Formula	Symmetry	Case	Theory	Calculated band gap [eV]	lab value
trigonal Th₂CF₂	P3̄m1	-	hybrid DFT (HSE06)	0.00	-
AgCu2GaS4	Pmn21	-	hybrid DFT (HSE06)	0.00	-
hexagonal CaCuBi	P6₃/mmc	-	hybrid DFT (HSE06)	0.10	-
tetragonal Cs₂Cu₂TiS₄	P4₂/mcm	-	hybrid DFT (HSE06)	2.54	-
Bi₂O₂Te₀.₂₅Se₀.₇₅	I4/mmm	random-alloy phase	hybrid DFT (HSE06)	0.83	-
PbFBr	P4/nmm	-	hybrid DFT (HSE06)	3.60	-
tetragonal Zn₄SbSe₂Br	I4̄2m	-	hybrid DFT (HSE06)	1.74	-
hexagonal Ru₃Ir	P6₃/mmc	-	vdW-DF-C09	0.00	-
tetragonal Ba₃Mn₂S₆	I4/mmm	-	hybrid DFT (HSE06)	0.00	-
monoclinic Sr₂YTe₃	C2/m	-	hybrid DFT (HSE06)	0.00	-
YBiIn2O6	P-6m2	-	r2SCANh	2.14	-
trigonal CaMg₂Sb₂	P3̄m1	+1% uniaxial strain along [11-20]	hybrid DFT (HSE06)	1.24	-
tetragonal In₇SbAs₈S₃₂	I4̄	-	HSEsol	1.66	-
alpha-AgNpO₂(SeO₃)	-	-	hybrid DFT (HSE06)	3.94	-
defect chalcopyrite HgGa2S4	I-4	-	PBE0	3.33	band gap = 2.84 eV
VCoGe	P4/nmm	-	TASK	0.00	-